At the DFT-LDA level, Cu2In2SO3 [Cm, No. 8] shows a volume per atom of 14.2 Å³ per atom. According to r2SCAN meta-GGA, Sc2RuAl4Ge2 [I4/mmm, No. 139] has a mean Sc Bader volume of 12.2 Å^3, a mean Ru Bader volume of 37.8 Å^3, a mean Al Bader volume of 8.6 Å^3 and a mean Ge Bader volume of 31.3 Å^3. According to r2SCAN meta-GGA, SrSnN2 [I-42d] (on the lattice of CaSnN2) has a lowest optical-branch frequency at the BZ center (negative for an imaginary mode) of 131.9 1/cm. At the r2SCAN meta-GGA level, In2Mg [C2/m, No. 12] shows a formation energy from the elements of -0.07 eV per atom. At the r2SCAN+rVV10 level, Cd2ZnTe3 [Cmc21, No. 36] (remark: doubtful: it includes the strain energy of another functional's geometry) shows a formation energy from the elements of -0.50 eV per atom. According to r2SCAN meta-GGA, Li3NbO4 [I4/mmm] has a band gap pressure coefficient of -3.0 meV/GPa, a computed slope of E_g versus the natural logarithm of volume of 0.30 eV, a computed rate of change of the minimum vertical gap with the natural logarithm of volume of -0.06 eV and a bulk modulus of 100 GPa. According to r2SCAN+D3(BJ), Cu2MoBr6 [R-3, No. 148] (under biaxial strain of -2.4% in the (0001) plane) has a volume per atom of 24.7 Å³ per atom. According to r2SCAN meta-GGA, Y2AgGa3 [P3m1] has a PDOS(E_F) of yttrium 4d orbitals per eV per atom of Y of 0.36, a PDOS(E_F) of silver 4d orbitals per eV per atom of Ag of 0.039, a PDOS(E_F) of gallium 4s orbitals per eV per atom of Ga of 0.015 and a PDOS(E_F) of gallium 4p orbitals per eV per atom of Ga of 0.12. At the r2SCAN meta-GGA level, LiGeF5 [C2/c, No. 15] shows a formation energy from the elements of -2.82 eV per atom. According to r2SCAN meta-GGA, NbIrSi2 [Pmc21, No. 26] has an average DOS within approximately ±0.2 eV of the Fermi level of 0.310 states/eV per atom. According to HSE06 hybrid DFT, paraelectric lead bismuth niobate has a computed minimum vertical gap between the valence and conduction bands of 3.39 eV and a computed E_gap with SO coupling of 2.38 eV. When PbBi2Nb2O9 (Cmc21) is measured, the optical gap is 2.88 eV. At the r2SCAN+rVV10 level, ZnAl2Te2Se2 [P1, No. 1] (T = 600 K) shows a percentage ratio of third-order to harmonic forces under classical thermal sampling of 26, a percent of heat-carrying phonon scattering due to four-phonon processes of 14 and a percentage contribution of tunneling to thermal conductivity of 2. At the r2SCAN meta-GGA level, La3Zn2Al4 [C2/m, No. 12] shows a relative change in magnetic moment per unit volumetric strain, (dM/M)/(dV/V) of -0.52 and a bulk modulus of 58.6 GPa. According to r2SCAN meta-GGA, AcInO3 [Imma] has a volume per atom of 14.7 Å³ per atom. At the MACE-MPA-0 (machine-learned potential) level, Ca4BiTe2Br [I4/mmm, No. 139] shows a stiffness matrix element C44 of 15.38 GPa, a Voigt-Reuss-Hill Poisson ratio ν_VRH of 0.222, an isotropic aggregate V_P of 3.536 km/s, a S-wave velocity of the polycrystalline material of 2.114 km/s and a Debye temperature (elastic) of 217.4 K. At the r2SCAN+rVV10 level, Na2LaBiS4 [P2/m, No. 10] shows a nearest-neighbour Bi–S distance of 2.83 Å, a nearest-neighbour La–S distance of 2.88 Å and a nearest-neighbour Na–S distance of 2.90 Å. According to r2SCAN meta-GGA, NaSr3RhO6 [R-3c, No. 167] (remark: without LO-TO splitting) has a highest-frequency Γ mode without LO–TO splitting of 616 1/cm. At the r2SCAN meta-GGA level, Hf2CoNi [Amm2, No. 38] (remark: metallic, and in good metals electrons carry most of the heat) shows a B/G of 3.68, a v_l of 4.14 km/s, a S-wave velocity V_S of 1.85 km/s, a v_m of 2.09 km/s, a T_D of 248 K and a κ_min of 0.69 W/m·K. According to DFT-LDA, FeCo2Ga [P4/mmm] has a Voigt-Reuss-Hill Poisson ratio ν_VRH of 0.339, an isotropic aggregate V_P of 6.015 km/s, a S-wave velocity of the polycrystalline material of 2.969 km/s and a Debye temperature (elastic) of 448.5 K. At the r2SCAN+U level, BaYMn2O5 [P4/nmm, No. 129] shows a one-dimensional rms displacement of Ba atoms at 0 K of 0.038 Å, a one-dimensional rms displacement of Y atoms at 0 K of 0.036 Å, a one-dimensional rms displacement of Mn atoms at 0 K of 0.038 Å and a one-dimensional rms displacement of O atoms at 0 K of 0.060 Å. At the DFT (PBEsol) level, Cu3Au-type Ni3Sn (remark: doubtful) shows an electrical resistivity at 300 K of 33.1 uOhm cm. Measurements on Ni3Sn (P63/mmc) find a resistivity of 6.5 μΩ cm (single crystal, 300 K, resistivity with current along c). At the HSE06, as a correction to r2SCAN+U+rVV10 level, the (0001) surface of Ni6Ta2Mo2O17 [R32] shows a surface IP (HSE06) of 9.42 eV and a surface hybrid-functional (HSE06) electron affinity at the most stable facet of 5.18 eV. At the HSE06 hybrid DFT level, CsCl-type VRu (110) (8.4 Å slab) (remark: doubtful: it includes the strain energy of another functional's geometry) shows a γ_surf of 2.39 J/m^2. According to HSE06 with spin–orbit coupling, Zn4InAs3 [R-3m, No. 166] has an intrinsic Seebeck coefficient at 300 K of -6 uV/K, an intrinsic Seebeck coefficient at 600 K of -13 uV/K and an intrinsic Seebeck coefficient at 900 K of -18 uV/K. At the r2SCAN+rVV10 level, KNbI3Cl3 [R3m, No. 160] shows a computed band gap of 0.90 eV. According to r2SCAN meta-GGA, Ba2Sr5Ca4 [C2/m, No. 12] has a stiffness coefficient c46 of 4.4 GPa. According to r2SCAN meta-GGA, MgNbMn4 [F-43m, No. 216] has an unsigned quadrupole coupling constant (QCC) of Nb of 29.9 MHz, a highest ν_NQR(Nb) of 4.98 MHz, a V_zz(Mn) of -3.21 ×10²¹ V/m², an asymmetry parameter η of the Mn EFG tensor of 0.67, an unsigned quadrupole coupling constant (QCC) of Mn of 25.6 MHz and a highest ν_NQR(Mn) of 7.16 MHz. At the PBEsol+DMFT level, Rh2AuGe [P4/mmm] shows a largest long-lived d-shell local moment in the paramagnetic state of 0.080 μ_B, a largest instantaneous d-shell moment m_inst of 1.199 μ_B and an effective mass enhancement of 1.151. At the r2SCAN+rVV10 level, Ti3NbS8 [R-3m] shows a product of resistivity and electron mean free path along the least favourable axis of 86.0 ×10⁻¹⁶ Ω m². At the r2SCAN with HSE06 band edges level, a Si substitutional on B in BaZr(BO3)2 (barium zirconium borate) [R-3, No. 148] shows a number of unpaired electrons (q = +1) of 0.00, a number of unpaired electrons (q = 0) of 1 and a number of unpaired electrons (q = -1) of 0.00. At the r2SCAN+rVV10 level, Nb(110) on Si-ended CoSi(111) (FeSi structure) shows an interface spacing of 1.63 Å. At the PET-OMAD-S (machine-learned potential) level, LaSbS2F2 [Pmn21, No. 31] (under biaxial strain of +0.75% in the (001) plane) shows a volume per atom of 19.4 Å³ per atom.